Computed values

We ran DFT (r2SCAN) on V2Ru3Ir3 in Pm and found that its elastic constant (C46) is -3.8 GPa.
We ran DFT (r2SCAN) on orthorhombic MgSiN2 in Pna21 and found that its shear modulus is 114 GPa, its Young's modulus is 284 GPa, its Poisson ratio is 0.25, its density is 3.15 g/cm³, its hydrostatic bulk modulus is 186 GPa and its universal anisotropy index is 0.23. When it is measured, the shear modulus is 113 GPa (powder), the Young's modulus is 281 GPa (powder), the Poisson's ratio is 0.237 (ceramic), the density is 3140 kg/m³ (ceramic, 300 K) and the bulk modulus is 184 GPa (powder).
We ran DFT (r2SCAN) on Ag2TiV2S6 in C2/m and found that its volume is 20.7 Å³/atom.
When a Si-on-Al substitution (SiAl) (site 5 of 7) in GaAl7P7As in Cm (dopant: Si, 14.3%) is calculated with rev-vdW-DF2 (remark: doubtful), the theoretical widest gap near the Fermi level is 0.810 eV.
We ran DFT (r2SCAN) on Er3Ga5 in Pnma and found that its formation energy is -0.73 eV/atom.
When CH8CuN2O5P2 in C2/c is calculated with r²SCAN+rVV10, the electron density of states mass is 11 m_e, the effective density of conduction states at 300 K is 8.7e+20 per cm³, the distance to the next conduction band of its spin is 0.00 eV, the distance to the conduction bottom of the other spin is 2.99 eV, the hole mass is 3.7 m_e and the hole density of states mass is 4.3 m_e.
We ran DFT (r2SCAN) on orthorhombic perovskite BaPbO3 and found that its electrons per atom (filled shells, Ba 5p) is 5.9, its band centre from the valence band top (filled shells, Ba 5p) is -10.36 eV, its electrons per atom (filled shells, Pb 6s) is 0.9, its band centre from the valence band top (filled shells, Pb 6s) is -6.82 eV, its electrons per atom (filled shells, Pb 6p) is 0.9 and its band centre from the valence band top (filled shells, Pb 6p) is -3.12 eV.
When CaRhIr2Ga4 in R-3m is calculated with DFT (r2SCAN), the plasma frequency is 3.41 eV, the rms Fermi velocity is 4.17 ×10⁵ m/s, the resistivity times mean free path is 23.7 ×10⁻¹⁶ Ω m², the lowest plasma frequency is 1.71 eV, the highest plasma frequency is 4.00 eV and the resistivity times mean free path along best axis is 19.1 ×10⁻¹⁶ Ω m².
When Ca3SSe2 in P-3m1 is calculated with DFT (r2SCAN), the hole mass (harmonic mean over directions) is 0.482 m_e.
We ran HSE06+D3(BJ) on Y2N in R-3m and found that its formation energy is -1.25 eV/atom.
We ran r²SCAN+rVV10 on Fm-3m BaTe(100) on Pnma GeS(100), fit 2 and found that its work of separation is 0.409 J/m², its shortest distance across is 3.43 Å and its interface dipole is -0.382 eV.
We ran SevenNet-0 (machine-learned potential) on CaZnGa2 in Cmcm and found that its shear modulus (Hill average) is 11.47 GPa, its Young's modulus (Hill average) is 31.94 GPa, its Poisson's ratio (Hill average) is 0.393, its longitudinal speed of sound in a polycrystal is 3.561 km/s, its transverse speed of sound in a polycrystal is 1.495 km/s and its elastic Debye temperature is 186.0 K.
When Ta2NbAsSb2 in Amm2 is calculated with HSE12s, the elastic Debye temperature is 358.4 K.
When PtPdNi2Si2 in P4mm is calculated with DFT (r2SCAN), the lowest optical phonon at the zone centre (negative if imaginary) is 104.5 cm⁻¹.
When the (110) surface of Ru2CoNi2Al5 in P4/mmm (4.2 Å slab) is calculated with PBEsol+SOC (remark: doubtful: it includes the strain energy of another functional's geometry), the surface energy is 2.32 J/m2.
We ran DFT (r2SCAN) on PtCu2Zn in Pmmn and found that its quadrupole coupling size (Zn) is 6.56 MHz and its highest NQR line (Zn) is 1.80 MHz.
When Ba2ZrTiSe6 in Fm-3m is calculated with DFT (PBEsol), the bulk modulus is 66 GPa.
We ran DFT-LDA on Ge2S3Se in Pm and found that its volume is 19.3 Å³/atom.
We ran r²SCAN+rVV10 on Pb(001) on N-ended TaN(0001) (tungsten carbide structure) and found that its work of separation is 1.60 J/m², its work of adhesion (at most twice the metal's surface energy) is 0.933 J/m², its contact angle is 0 degrees and its spacing is 1.84 Å.
When SrCa2Zn6 in P6/mmm is calculated with DFT (r2SCAN), the bulk modulus is 43 GPa.
When Co2V2O7 in C2/c is calculated with PET-OMat-S (machine-learned potential), the volume is 13.9 Å³/atom. Experimentally, Co2V2O7 (P21/c) has a volume of 11.71 Å³/atom (diffraction).
When Ru2ZnSi in Cmcm is calculated with DFT (r2SCAN), the elastic constant (C44) is 128 GPa, the elastic constant (C55) is 125 GPa and the elastic constant (C66) is 75.4 GPa.
We ran DFT (r2SCAN) on a (100) film of BaRuIrAs2 (thickness ≈ 8 Å) and found that its density of states within about 0.2 eV of the Fermi level is 0.554 states/eV per atom.
When Ti5Ru3 in P4/mmm is calculated with HSE12s, the theoretical band gap is 0.00 eV.
We ran DFT (r2SCAN) on Zr3Au4Al2 in C2/m and found that its mean Bader basin volume (Zr) is 14.6 Å³, its mean Bader basin volume (Au) is 25.5 Å³ and its mean Bader basin volume (Al) is 9.3 Å³.
We ran r²SCAN+U on RbTiF4 in P4/mbm and found that its electron mass (in the ab plane) is 13 m_e and its electron mass (along c) is 23 m_e.
When MgHf5Rh6 in Immm is calculated with DFT (r2SCAN), the resistivity times mean free path along worst axis is 23.4 ×10⁻¹⁶ Ω m².
When BiInTe3 in P21/m is calculated with r²SCAN+rVV10 (remark: elastically unstable), the elastic constant (C46) is 2.3 GPa.
We ran hybrid DFT (HSE06) on CaScAl3O7 in P21 and found that its magnetic moment is 0.00 μB/atom.
When Ag3Au4Zn4 in P-1 is calculated with DFT (r2SCAN), the mean Bader charge (Ag) is 0.06 e, the mean Bader charge (Au) is -0.55 e and the mean Bader charge (Zn) is 0.51 e.
When PrRuGe in P4/nmm is calculated with DFT (r2SCAN), the magnetic moment is 0.92 μB/atom.
When non-crystalline B69C31 (at.%, density 2.101 g/cm³) is calculated with r²SCAN+rVV10 (remark: a learned potential made the glass), the Cahill-Pohl minimum thermal conductivity at 300 K is 1.8 W/(m K), the Cahill-Pohl minimum thermal conductivity at high temperature is 3.4 W/(m K), the longitudinal speed of sound is 11.8 km/s and the transverse speed of sound is 7.14 km/s.